First-principles data

Formula; Symmetry; System; Theory; Remark; Result; measured
triclinic Cl8Li2NpPb; P-1; -; r2SCAN+rVV10; -; "formation energy relative to the convex hull 47 meV atom⁻¹; cohesive energy Ec 3.76 eV atom⁻¹; crystal density 3.81 g cm⁻³; ΔHf (incl. SOC) -1.915 eV atom⁻¹"; -
orthorhombic Pd2PtZn; Pmmm; -; r2SCAN+SOC; -; calculated band gap 0.00 eV; -
amorphous 53HfO2-47SiO2 (mol%); -; -; r2SCAN+rVV10; a learned potential made the glass; "phonon heat capacity Cv(500 K) in the harmonic approximation 0.450 J g⁻¹ K⁻¹; phonon heat capacity Cv(600 K) in the harmonic approximation 0.472 J g⁻¹ K⁻¹"; -
hexagonal CuDySn; P6_3/mmc; -; r²SCAN; -; B0 82 GPa; -
tetragonal Au2Ta; I4/mmm; -; r²SCAN; -; formation energy from the elements -0.09 eV atom⁻¹; -
tetragonal HfPt5Si; P4/mmm; -; HSE06; -; calculated electronic band gap Eg with SOC included 0.00 eV; -
triclinic Br8Co2KNa; P1; -; HSE06; -; calculated Eg (direct) 2.09 eV; -
Bi3Te2S2; C2/m; -; r2SCAN+rVV10; -; formation energy from the elements -0.20 eV atom⁻¹; -
monoclinic Ca2O6PuSc; P2_1/c; -; r²SCAN; -; "magnitude of the Pu spin magnetic moment with spin-orbit coupling 2.54 μB; net spin moment μS from a spin-orbit calculation 2.84 μB per formula unit"; -
rhombohedral BaRh12Si6; R-3m; -; r²SCAN; -; "⟨V_Bader⟩(Ba) 24.9 Å3; ⟨V_Bader⟩(Rh) 17.4 Å3; ⟨V_Bader⟩(Si) 9.7 Å3"; -
Pd5Au4Zn; P4/mmm; -; r²SCAN; -; ρλ product along the least favorable axis 16.3 ×10⁻¹⁶ Ω m²; -
triclinic K2S3Sn; P-1; -; r2SCAN+rVV10; -; "average partial charge on potassium by Bader partitioning 0.83 e; average partial charge on tin by Bader partitioning 1.55 e; average partial charge on sulfur by Bader partitioning -1.07 e"; -
cubic Pt3Pu; Pm-3m; -; r²SCAN; -; "absorption cross section per unit volume of a small sphere in water from 400 to 700 nm 6.6 μm²/μm³; absorption cross section per unit volume of a small sphere in water from 700 to 1350 nm 2.4 μm²/μm³"; -
monoclinic Li2S3U; C2/m; -; r²SCAN; -; formation energy from the elements -1.70 eV atom⁻¹; -
monoclinic Br4Cl2In2U; C2/m; -; r2SCAN+U; -; "magnitude of the U spin magnetic moment with spin-orbit coupling 1.78 μB; net spin moment μS from a spin-orbit calculation 1.90 μB per formula unit"; -
GaAl(BO3)2; R-3; (01-12) surface, ending in half a plane of O over half a plane of B2O2, half a plane of O and GaAl, from the bulk band edges; r²SCAN; -; CBM depth below vacuum 2.99 eV; -
TaCrN; P31m; C substituting for N (site 2 of 2), 1 in 9; PBEsol; -; energy of substitution 1.11 eV; -
tetragonal AcCeO2Sb; I4mm; -; r²SCAN; -; ρλ product along the least favorable axis 620 ×10⁻¹⁶ Ω m²; -
hexagonal Ga3La2Pd; P6_3/mmc; -; r²SCAN; -; DOS(EF) 0.44 per eV per atom; -
tetragonal Ag2CdS4Si; I-42m; (100) slab, 11.0 Å thick film; r²SCAN; -; "average nearest-neighbor distance 2.248 Å; slab thickness between the outermost nuclei 11.32 Å; minimum atomic pair distance r_min 2.072 Å"; -
tetragonal CrO4Sr; I4_1/amd; -; r²SCAN; -; "formation energy relative to the convex hull 9 meV atom⁻¹; cohesive energy Ec 5.32 eV atom⁻¹; crystal density 3.65 g cm⁻³"; CrO4Sr (monoclinic, P21/c): density = 3.9 g/cm³ (288 K)
orthorhombic Cs2HgPb; Cmcm; -; r²SCAN; -; "EFG Vzz (Cs) -2.73 ×10²¹ V/m²; cesium electric field gradient (EFG) asymmetry parameter 0.30; magnitude of the Cs quadrupole coupling constant 0.227 MHz; highest-frequency Cs NQR line 0.048 MHz; EFG Vzz (Pb) -26.1 ×10²¹ V/m²; lead electric field gradient (EFG) asymmetry parameter 0.35"; -
zinc-blende GaAs; F-43m; -; bond-order (force field); -; mean atomic volume 22.7 Å3/atom; volume = 22.59 Å³/atom (diffraction)
cubic PaRbS3; Pm-3m; F substitutional on S (F_S), growth conditions most conducive to defect formation; r2SCAN+rVV10 with HSE06 band edges; -; "defect formation energy ΔHD,q (q = +1, EF = EV) -0.84 eV; defect formation energy ΔHD,q (q = 0, EF = EV) 0.67 eV"; -
melilite-type O7Si2Sr2Zn; -; -; r²SCAN; -; "Zn 3d PDOS per atom integrated over occupied states 9.9; band center ε_3d − E_VBM of occupied Zn states -3.68 eV; Si 3p PDOS per atom integrated over occupied states 0.9; band center ε_3p − E_VBM of occupied Si states -3.94 eV; O 2p PDOS per atom integrated over occupied states 5.3; band center ε_2p − E_VBM of occupied O states -2.41 eV"; -
orthorhombic Mg2O5W; Cmcm; -; HSEsol; -; net magnetization 0.00 μ_B/atom; -
tetragonal BaF4Sn; -; In substitutional on Sn (In_Sn); r2SCAN+rVV10 with HSE06 band edges; -; "(+1/−1) thermodynamic transition level above the valence band edge 2.45 eV; (+1/−1) thermodynamic transition level below the conduction band edge 1.96 eV"; -
CuMg2V2O8; P21/c; at 300 K; r²SCAN; -; "cutoff frequency for 50% of the phonon heat transport 73 cm⁻¹; cutoff frequency for 90% of the phonon heat transport 224 cm⁻¹"; -
cubic N4TiV3; Pm-3m; (100) slab, terminated by V2N2 over TiVN2; r²SCAN; -; vacuum work function 3.27 eV; -
Ti2Pd4Au3; C2/m; -; r²SCAN; -; "Ti 3d partial density of states at the Fermi level per eV per Ti atom 1.16; Pd 4d partial density of states at the Fermi level per eV per Pd atom 0.20; Au 5d partial density of states at the Fermi level per eV per Au atom 0.090"; -
Au3Ag4; I4/mmm; -; HSE12s; -; calculated band gap 0.00 eV; -
hexagonal Al5Mo; P6_322; 600 K; r²SCAN; -; "median phonon mean free path for heat conduction 14 nm; median vg of heat-carrying phonons 4.2 km s⁻¹; median heat-carrier lifetime 3.1 ps"; -